Simulation summary

r2SCAN with the coupling to phonons run on NbGe₂ [Fddd], spin-orbit: if heavy finished: r2SCAN electronic specific heat coefficient γ, including any spin-orbit correction = 3.55 mJ/(mol K²); vs observed: NbGe2 (P6222): Sommerfeld coefficient = 7.35 mJ/(mol K²) (by heat capacity, on a single crystal)